{"compound": "non-crystalline Ge₀.₀₈Sb₀.₅₅S₀.₃₇", "method": "r²SCAN+rVV10", "remark": "a learned potential made the glass", "cv (harmonic, 500 K) [kJ/(kg K)]": 0.288, "cv (harmonic, 600 K) [kJ/(kg K)]": 0.290}
{"compound": "La₈PSn₅", "space_group": "I4̄", "system": "Sb substituting for Sn (Sb_{Sn}) (site 1 of 2), on 1 of 10 sublattice sites", "method": "PET-OMAD-S (machine-learned potential)", "ΔE_sub [eV]": -0.84}
{"compound": "platinum monoboride", "space_group": "P3̄m1", "method": "r2SCAN meta-GGA", "plasma energy ħω_p along a [eV]": 3.8, "plasma energy along the c axis [eV]": 2.0}
{"compound": "Ag₂SnSr₂(110) surface", "space_group": "C2/c", "system": "terminated by 2 Sr over Ag and, on the other side, terminated by Ag over Sr", "method": "r2SCAN meta-GGA", "mean specific surface energy [J/m²]": 0.80, "mean tensile surface stress averaged over in-plane directions [N/m]": 0.5}
{"compound": "CTeTi₆", "space_group": "R3̄m", "method": "r2SCAN meta-GGA", "electric field gradient (EFG) Vzz at titanium nuclei [×10²¹ V/m²]": -5.99, "asymmetry parameter η of the Ti EFG tensor": 0.89, "absolute value of eQV_zz/h at the titanium nucleus [MHz]": 35.8, "maximum titanium nuclear quadrupole resonance (NQR) frequency [MHz]": 7.01, "electric field gradient (EFG) Vzz at carbon nuclei [×10²¹ V/m²]": 0.90, "asymmetry parameter η of the C EFG tensor": 0.00}
{"compound": "hcp Ir", "space_group": "P63/mmc", "system": "+3.6% biaxial strain in the (11-20) plane", "method": "DFT (PBEsol)", "mean atomic volume [Å³/atom]": 14.9, "experiment": "unstrained Ir (Fm-3m): volume 14.15 Å³/atom (diffraction)"}
{"compound": "B₇Cd₃Ti₄Zn", "space_group": "P3̄m1", "method": "r2SCAN meta-GGA", "ρ [g/cm3]": 6.22, "energy above the convex hull of competing phases [meV atom⁻¹]": 28, "energy of cohesion [eV atom⁻¹]": 5.23, "N(EF) [per eV per atom]": 0.19}
{"compound": "PdPt₉Sn₂", "space_group": "P4/mmm", "method": "r2SCAN meta-GGA", "reflectivity (450 nm) [%]": 56, "reflectivity (550 nm) [%]": 62, "reflectivity (633 nm) [%]": 65, "reflectivity (650 nm) [%]": 65}
{"compound": "C₁₆H₁₁ClN₂OS₂", "space_group": "P1̄", "method": "r²SCAN+rVV10", "formation energy relative to the convex hull [meV atom⁻¹]": 301, "energy of cohesion [eV atom⁻¹]": 5.12, "ρ [g/cm3]": 1.55}
{"compound": "Ru₃W", "space_group": "P6̄m2", "system": "dilute-limit Si incorporation", "method": "r2SCAN meta-GGA", "remark": "it replaces W; with a chemical potential of 0.0 eV for the replaced atom", "enthalpy of solution from the pure element [eV]": -0.92}
{"compound": "AuBe₄Cu", "space_group": "F4̄3m", "method": "r2SCAN meta-GGA", "unscreened intraband plasma energy [eV]": 5.34, "lowest plasmon excitation energy [eV]": 18.94, "plasmonic figure of merit −ε′/ε″ at 633 nm": 0.07, "solar absorptivity of the opaque material [%]": 45, "luminous transmittance T_lum for a 10 nm thin film [%]": 35, "mean ε2 over 800–2500 nm (interband only, no Drude term)": 23}
{"compound": "hexagonal BaAgSb(101̄2)/hexagonal MoTe₂(0001) interface, coincidence cell 2", "method": "r²SCAN+rVV10", "work of separation [J/m²]": 0.540, "shortest distance across the interface [Å]": 2.98, "interface dipole Δ [eV]": -0.585}
{"compound": "Ge₂Hg₆O₇", "space_group": "C2/m", "method": "r2SCAN meta-GGA", "mean atomic volume [Å³/atom]": 18.1}
{"compound": "Zr5Sb3As", "space_group": "P63/mcm", "method": "PBEsol with spin–orbit coupling", "electrical resistivity along the a axis at room temperature [μΩ cm]": 89, "resistivity parallel to c at room temperature [μΩ cm]": 45}
{"compound": "Fe₃Pd₄Rh", "space_group": "Pmma", "method": "r2SCAN meta-GGA", "magnetic moment [μB per atom]": 1.47}
{"compound": "GaIrTiZn", "space_group": "F4̄3m", "method": "r2SCAN meta-GGA", "average volume of titanium atoms by Bader partitioning [Å3]": 9.6, "average volume of iridium atoms by Bader partitioning [Å3]": 22.5, "average volume of zinc atoms by Bader partitioning [Å3]": 12.5, "average volume of gallium atoms by Bader partitioning [Å3]": 12.8}